DFT (PBE) run on copper(II) bromide [No. 12], at 3 GPa finished: theoretical band gap Eg = 0.00 eV
r2SCAN meta-GGA run on beta-potassium tetrafluoroargentate(II), bands: r2scan finished: frontier d bandwidth Wd = 0.46 eV, magnitude of the largest tight-binding hopping matrix element of the frontier d bands = 0.076 eV, dimensionality of the strong-hopping network = 1, spread of the on-site energies of the frontier d orbitals = 0.00 eV
DFT (PBEsol) run on ordered In₀.₇₅Ga₀.₂₅P [No. 115] finished: polycrystalline transverse sound velocity = 2.774 km s⁻¹, θD^el = 319.1 K
DFT (PBEsol) run on CdZnSe2 [R3m], on the lattice of MgZnSe2 (remark: without LO-TO splitting) finished: highest-frequency Γ mode without LO–TO splitting = 226 1/cm
r²SCAN+U run on MgFeO₂ [No. 12] finished: volumetric mass density = 4.74 g/cm^3
r²SCAN+rVV10 run on Al₄CrO₅(OH)₅ [No. 62] finished: volumetric mass density = 3.62 g/cm^3, decomposition energy ΔEd (compound minus competing phases) = 6 meV per atom, cohesive energy = 5.38 eV per atom
r²SCAN+rVV10 run on cadmium polonide [No. 216] finished: volumetric mass density = 7.08 g/cm^3, decomposition energy ΔEd (compound minus competing phases) = -179 meV per atom, cohesive energy = 2.19 eV per atom [expt.: density = 7.2 g/cm³ (sphalerite)]
r2SCAN meta-GGA run on ScRh2Cu5Zn2 [P4/mmm] finished: shear modulus = 55 GPa, Young's modulus (Y) = 147 GPa
r²SCAN+rVV10 run on PbIBr [P21/m] finished: magnetization M = 0.00 μB per atom
r2SCAN meta-GGA run on Mn₃Cu₃GeP₂ [No. 189] finished: volumetric mass density = 6.60 g/cm^3, cohesive energy = 3.84 eV per atom, D(EF) = 0.275 per eV per atom
r2SCAN meta-GGA run on BaFe₂OS₂ [No. 59] finished: atomic volume = 20.6 Å³ per atom
r2SCAN meta-GGA run on MgMoO₃ [No. 12] finished: volumetric mass density = 5.12 g/cm^3, decomposition energy ΔEd (compound minus competing phases) = 91 meV per atom, cohesive energy = 5.54 eV per atom
r²SCAN+rVV10 run on barium imide [No. 129] finished: maximum zone-center phonon frequency without the nonanalytic correction = 3320 1/cm
rev-vdW-DF2 run on Ge2InGaTe5 [P3m1], -1% biaxial strain in the (0001) plane finished: lattice parameter a = 4.159 Å, cell parameter along the c axis = 16.80 Å, volumetric mass density = 6.385 g/cm^3, average nearest-neighbor distance = 2.878 Å, shortest Ge nearest-neighbour distance = 2.898 Å, first-shell Ge bond distance (max.) = 3.017 Å
PET-OMAD-S (machine-learned potential) run on GaAl₂Sb₂As [No. 119] (remark: without LO-TO splitting) finished: highest-frequency Γ mode without LO–TO splitting = 341 1/cm
r2SCAN meta-GGA run on Zr₂Mo₃Fe [No. 194] finished: maximum local magnetic moment = 2.74 μB, Js = 0.00 T, magnitude of the spin polarization at the Fermi level = 0.0 %, energy by which FM order is favored over the best competing order = -93 meV per magnetic atom
r²SCAN, from the Fermi surface run on NbPtGe [No. 62] finished: average plasma frequency = 2.70 eV
DFT (PBEsol) run on ordered Cs₀.₅Rb₀.₅H [No. 123] finished: low-frequency dielectric constant = 10.9
PET-MAD-S 1.6 (machine-learned potential) run on rock-salt barium telluride [No. 225], +0.75% uniaxial strain along [001] finished: strain energy Es = 0.533 meV per atom, axial stress under uniaxial loading (tensile positive) = 0.504 GPa
r2SCAN meta-GGA run on zirconium dichloride [No. 225] finished: atomic volume = 21.1 Å³ per atom [expt.: ZrCl2 (R3m): volume = 21.33 Å³/atom (diffraction)]
DFT (PBE) run on HoNb₂Ru₄Ge₂ [No. 123] finished: incompressibility = 158 GPa
DFT (PBE) run on CaPb₃ [No. 221] finished: min. optical phonon freq. at Γ (imag. as negative) = 37.30 1/cm
DFT (PBEsol) run on calcite-type indium borate (remark: without LO-TO splitting) finished: highest-frequency Γ mode without LO–TO splitting = 1222 1/cm
revPBE run on AgCuPt [F-43m] (remark: without LO-TO splitting) finished: highest-frequency Γ mode without LO–TO splitting = 206 1/cm